The (100) face of LiBeP (P4/nmm, no. 129) (terminated by a half layer of LiBeP over LiBeP, from the bulk band edges) was studied in HSE06, where its surface electron affinity (EA) equals 3.0 eV.
Within r2SCAN, Sc4AuAsTe2 (P2/m, no. 10) is found to have an average Sc Bader charge of 1.62 e, an average Au Bader charge of -1.95 e, an average As Bader charge of -1.84 e and an average Te Bader charge of -1.34 e.
Within r2SCAN+rVV10, Hg2ZnTe2S (Cmc2_1, no. 36) is found to have a BTE-calculated LTC along the a axis at room temperature using r2SCAN of 0.56 W m⁻¹ K⁻¹, a lattice thermal conductivity along the b axis at room temperature (BTE, r2SCAN) of 0.59 W m⁻¹ K⁻¹, a κ_L along c at room temperature (r2SCAN-BTE) of 0.61 W m⁻¹ K⁻¹, a Λ_50 at room temperature (phonon BTE, r2SCAN) of 22.3 nm, a direction-averaged phonon thermal conductivity of the isotopically pure crystal at room temperature from the Boltzmann transport equation with r2SCAN of 0.59 W m⁻¹ K⁻¹ and a 4ph scattering rate Γ_4ph normalised by the total rate for heat-carrying modes at room temperature (BTE with r2SCAN force constants) of 34.1 %.
Within rVV10, C4H5PO4S (P-1, no. 2) (remark: doubtful) is found to have a directionally averaged hole effective mass (harmonic mean) of 4.541 m₀.
BeSnAsP (Cc, no. 9) was studied in r2SCAN (remark: signs depend on the cell's orientation), where its piezoelectric strain tensor component d11 equals -0.3 pC/N, its piezoelectric strain tensor component d12 equals -0.2 pC/N, its piezoelectric strain tensor component d13 equals -0.2 pC/N, its piezoelectric strain tensor component d15 equals -1.1 pC/N, its piezoelectric strain tensor component d24 equals 1.0 pC/N and its piezoelectric strain tensor component d26 equals 0.2 pC/N.
Within r2SCAN, Ho2CuGe6 (Amm2) is found to have a mean Bader basin volume V_Bader of Ho of 16.4 Å³, a mean Bader basin volume V_Bader of Cu of 13.9 Å³ and a mean Bader basin volume V_Bader of Ge of 20.9 Å³.
Within r2SCAN+rVV10, Tl2HgSiSe4 (I-42m) is found to have a volume of 27 Å^3/atom.
Within r2SCAN, the (101) surface of LaRu2Al2B (P4/mmm) (ending in half a plane of RuB over Al) is found to have a displacement of surface ruthenium atoms away from the middle of the slab of -0.21 Å and a displacement of surface boron atoms away from the middle of the slab of -0.07 Å.
Within r2SCAN with spin–orbit coupling, holes in Bi2TeI (R-3m) (remark: The undoped crystal's own electrons and holes change the coefficient by 10 μV/K or more up to 10²⁰ per cm³ at 300 K, up to 10²⁰ at 600 K and up to 10²¹ at 900 K, and the second set's often at heavier doping and lower temperature too. Those values, of which some even have their sign reversed, hang on the overlap, and on giving electrons and holes the same relaxation time. r2SCAN can close a real gap. HSE06 gives these bands no gap) is found to have a Seebeck coefficient (1e+18 cm⁻³ doping, 300 K) of -7 uV/K, a Seebeck coefficient (1e+20 cm⁻³ doping, 300 K) of 57 uV/K and a Seebeck coefficient (1e+21 cm⁻³ doping, 300 K) of 10 uV/K.
As measured, ZnSiAs2 (I-42d) has a Debye temperature of 347 K (calorimetric, specific heat). chalcopyrite ZnSiAs2 (I-42d, no. 122) was studied in r2SCAN, where its single-crystal elastic constant C44 equals 64.07 GPa, its Poisson's ratio (Voigt–Reuss–Hill average) equals 0.239, its isotropic aggregate V_P equals 5.519 km/s, its polycrystalline shear wave velocity equals 3.231 km/s and its Debye temperature from elastic wave velocities equals 383.9 K.
CuCoF5 (Immm, no. 71) was studied in r2SCAN+U, where its mean Bader basin volume V_Bader of Cu equals 8.7 Å³, its mean Bader basin volume V_Bader of Co equals 8.6 Å³ and its mean Bader basin volume V_Bader of F equals 14.7 Å³.
Within r2SCAN, Mg8IrPt2 (C2/m, no. 12) is found to have a modulus of rigidity of 25.5 GPa, an E-modulus of 67.6 GPa, a Poisson ratio of 0.32, a ρ_calc of 6.50 g/cc, a B of 55.6 GPa and a Ranganathan–Ostoja-Starzewski anisotropy index of 3.6.
NH4MnPO4·H2O (Pnma, no. 62) was studied in r2SCAN+U+rVV10 shifted to the HSE06 gap, where its photon energy hν at the 1 per micron onset of direct absorption equals 6.33 eV, its calculated absorption onset relative to the band gap equals 1.39 eV, its photon energy hν at the 10 per micron onset of direct absorption equals 7.71 eV, its α at 589 nm (direct transitions only) equals 0.00 per μm and its maximum theoretical PV efficiency for a 0.5-micrometer-thick absorber (direct absorption only) equals 0.0 %.
KFe(SO4)F (C2/c) was studied in r2SCAN+U, where its E_hull equals 0.0 meV/atom and its ρ_calc equals 3.15 g/cc.
Within r2SCAN, MnCoNi14 (Amm2, no. 38) is found to have a spontaneous magnetization of 1.05 T and a DOS spin polarization at E_F of -72 %.
HfGeS (P4/nmm, no. 129) was studied in PBEsol with spin–orbit coupling, where its phonon energy at which the cumulative resistivity at 77 K reaches 50% of its total equals 14 meV.
Within r2SCAN+rVV10, P63/mmc La(0001) on Cmcm ZrGe2(001) is found to have an ideal work of separation of 2.42 J m-2, a shortest film–substrate distance of 2.96 Å and a contact potential of -0.944 eV.
Within MS-B86bl, CuMnTe2 (P-4m2) is found to have a density of states N(E) averaged over approximately E_F ± 0.4 eV of 0.461 states/eV per atom, a spin polarisation in the vicinity of the Fermi level of 61.55 % and a maximum spin magnetic moment on a single atom of 4.165 Bohr magnetons.
Within r2SCAN, PtAu2Sn4 (C2/m, no. 12) is found to have a formation energy of -0.3 eV atom⁻¹.
NbZrW2C4 (Imma, no. 74) (Imma ordered phase, 46% dissimilar pairs) was studied in MACE-MPA-0 (machine-learned potential), where its volume equals 11 Å^3/atom.
Ge4As2Te7(0001) [R-3m] on a PbI2(0001) [P6_3mc] [4H polytype] substrate was studied in r2SCAN+rVV10, where its ideal work of separation equals 0.203 J m-2 and its shortest film–substrate distance equals 3.88 Å.
Within r2SCAN+rVV10, CdAlGeAs3 (C2) is found to have a calculated bandgap of 0.5 eV.
Within PET-MAD-S 1.6 (machine-learned potential), In3GaSb2As2 (P3m1, no. 156) is found to have a volume of 30 Å^3/atom.
Within r2SCAN with HSE06 band edges, carbon substituting for oxygen (C_{O}) in parawollastonite (CaSiO3) (P2_1/c, no. 14) (Wyckoff position 4e at (0.27, 0.12, 0.39)) is found to have a no-phonon line energy for hole trapping by the defect in charge state -1 of 3.86 eV, a reorganization energy for hole capture by the q = -1 defect of 1.27 eV, a ⟨ħω⟩ (h⁺ capture, initial q = -1) of 70 meV, a Huang–Rhys factor S (lower bound, hole capture, q = -1) of 18.1, a classical activation energy for non-radiative capture of a hole by the defect with charge -1 of 1.31 eV and a luminescence band maximum for radiative capture of a hole by the defect with charge -1 of 2.59 eV.
Ca2PtIrO6 (C2/m, no. 12) was studied in r2SCAN, where its stiffness matrix element C46 equals -5.1 GPa.
Ca3CdZn2N2As2 (Pm, no. 6) was studied in HSE06, where its formation energy equals -0.7 eV atom⁻¹.
Within r2SCAN, CsMgNbO4 (F-43m) is found to have a formation energy of -2.7 eV atom⁻¹.
Re3Ge7 (Cmcm) was studied in r2SCAN, where its volume equals 16 Å^3/atom.
Co2ZrSi (Cmcm, no. 63) was studied in r2SCAN, where its principal EFG component V_zz at the Co site equals 5.23 ×10²¹ V/m², its asymmetry parameter η of the Co EFG tensor equals 0.33, its unsigned quadrupole coupling constant (QCC) of Co equals 53.1 MHz, its highest Co NQR frequency equals 11.2 MHz, its principal EFG component V_zz at the Zr site equals -2.97 ×10²¹ V/m² and its asymmetry parameter η of the Zr EFG tensor equals 0.72.
SOF2 (P1, no. 1) was studied in PET-OMat-S+D3(BJ) (machine-learned potential), where its minimum optical phonon frequency ω_min at the Γ point (imaginary modes negative) equals 56.08 cm⁻¹.
When NiWO4 (monoclinic wolframite, P2/c) is measured, the bulk modulus is 137 GPa (powder, high-pressure synchrotron XRD). NiWO4 (P2_1/c, no. 14) was studied in r2SCAN+U, where its bulk modulus B equals 190 GPa.
Fe2WO6 (Pnnm, no. 58) was studied in r2SCAN+U, where its electron DOS effective mass equals 2.9 m₀, its conduction band effective density of states N_c at room temperature equals 1.3e+20 cm^-3, its energy difference from the first conduction band to the next with the same spin equals 0.13 eV, its hole mass equals 1.3 m₀, its hole density-of-states effective mass equals 1.3 m₀ and its effective density of states at the valence band edge at room temperature equals 3.7e+19 cm^-3.